(100)-oriented B1 calcium telluride surface, top layer CaTe, then CaTe, from the bulk band edges by HSE06 → conduction band minimum below the vacuum level 2.72 eV; vs measured: CaTe (Fm-3m): surface electron affinity = 3.53 eV (temperature dependence of conductivity and thermionic emission)
(10-1)-oriented double perovskite Sr2GdSbO6 surface, top layer O, then O and O, from the bulk band edges by r²SCAN → conduction band minimum below the vacuum level 1.50 eV